crystal & symmetry & system & method & volume [Å^3/atom] & experiment \\
\hline
BaCu2SiTe4 & I222 & - & r2SCAN+rVV10 & 30.6 & - \\
MgHf$_2$Co$_2$Ir$_2$Al & P-4m2 & - & r²SCAN & 15.1 & - \\
Ca$_6$Se$_3$TeS$_2$ & C2/m & - & HSE06 & 26.2 & - \\
CaCu2O2 & I41/amd & - & PBE0 & 13.3 & - \\
Li$_2$ReO$_3$ & R-3c & - & r²SCAN & 8.8 & Li2ReO3 (R3c): volume = 8.79 Å³/atom (diffraction) \\
Ca$_4$Hg$_3$Cd & R-3m & - & r²SCAN & 26.8 & - \\
Ba$_6$MgAu & I4/mmm & - & PBEsol & 45.7 & - \\
BaMn(SO$_4$)$_2$ & C2/m & - & r2SCAN+U & 14.6 & - \\
Zn$_4$SnO$_5$ & Pca2$_1$ & - & r2SCAN+rVV10 & 13.6 & - \\
Na$_2$BaUF$_8$ & P1 & - & r2SCAN+U & 15.9 & - \\
BaCoSbH2 & P63/mmc & - & r²SCAN & 17.2 & - \\
AgAlO$_2$ (silver aluminum oxide) & P6$_3$/mmc & +1% uniaxial strain along [0001] & r²SCAN & 11.1 & unstrained AgAlO2 (P63/mmc): volume = 11.09 Å³/atom (diffraction) \\
Ca$_6$PdSi$_2$ & P-62m & - & r²SCAN & 27.5 & - \\
Rb$_5$CdF$_8$ & I-4 & - & r²SCAN & 18.2 & - \\
InCl3 & C2/m & - & r2SCAN+D3(BJ) & 26.6 & - \\
K$_4$SiGeAs$_4$ & I222 & - & AM05 & 30.4 & - \\